First-principles data

Task: estimate the r²SCAN + SOC result for CrNiPd2 (P4/mmm).
Answer: spin magnetization 0.15 T

Q: What does r²SCAN + SOC give for Cr2 Te3 (R-3)?
A: The spin magnetization is 0.56 T.
Experimentally, Cr2 Te3 (P-31c) has a net moment of 0.8 μB/atom (from magnetisation measurements).

Q: What does r²SCAN + SOC give for Fe1 Mn2 Pt1 (I-4m2)?
A: The spin magnetization is 0.59 T.

Q: What does r²SCAN + SOC give for Co2 Fe1 Ni5 (Pbam)?
A: The spin magnetization is 1.36 T.

Task: estimate the r²SCAN + SOC result for Co3 Ni1 (P6_3/mmc).
Answer: spin magnetization 1.67 T

Task: estimate the r²SCAN + SOC result for Co3 Fe1 (I4/mmm).
Answer: spin magnetization 2.16 T

Q: What does r²SCAN + SOC give for Co9 Si2 Y1 (I4_1/amd)?
A: The spin magnetization is 1.01 T.

Q: What does r²SCAN + SOC give for Na14Mn2O9 (P-3)?
A: The spin magnetization is 0.33 T.

Task: estimate the r²SCAN + SOC result for Fe1 Pd6 Pt5 (Immm).
Answer: spin magnetization 0.44 T

Task: estimate the r²SCAN + SOC result for Ag1 In1 Ni4 (F-43m).
Answer: spin magnetization 0.27 T

Q: What does r²SCAN + SOC give for Fe3 Y1 (R-3m)?
A: The spin magnetization is 1.21 T.
Experimentally, Fe3 Y1 (R-3m) has a saturation moment per atom of 1.31 μB.

Task: estimate the r²SCAN + SOC result for C14 Laves phase NbFe2 (P6_3/mmc).
Answer: spin magnetization 1.26 T

Task: estimate the r²SCAN + SOC result for Ca1 F6 Na1 V1 (P4_2nm).
Answer: spin magnetization 0.19 T

Q: What does r²SCAN + SOC give for Al2 Fe5 Ga1 (I4/mmm)?
A: The spin magnetization is 1.39 T.

Q: What does r²SCAN + SOC give for Ag2 F7 Sn1 (C2/c)?
A: The spin magnetization is 0.09 T.

Task: estimate the r²SCAN + SOC result for Ag3 Bi3 Mn1 Se8 (R-3m).
Answer: spin magnetization 0.10 T

Q: What does r²SCAN + SOC give for V13Fe3 (Amm2)?
A: The spin magnetization is 0.05 T.

Task: estimate the r²SCAN + SOC result for Cr1 S6 Ti2 Zr1 (R3).
Answer: spin magnetization 0.23 T

Task: estimate the r²SCAN + SOC result for Ca3YCo8P8 (P4/mmm).
Answer: spin magnetization 0.24 T

Task: estimate the r²SCAN + SOC result for B1 F6 In1 Mn1 (C2).
Answer: spin magnetization 0.36 T

Task: estimate the r²SCAN + SOC result for Cr1 F6 Fr2 Li1 (P-3m1).
Answer: spin magnetization 0.20 T

Task: estimate the r²SCAN + SOC result for C36 TiCo2 (P63/mmc).
Answer: spin magnetization 0.62 T

Q: What does r²SCAN + SOC give for Ni2 Rh1 Zn1 (Cmmm)?
A: The spin magnetization is 0.24 T.

Task: estimate the r²SCAN + SOC result for Mn1 Sc6 Zn5 (Immm).
Answer: spin magnetization 0.16 T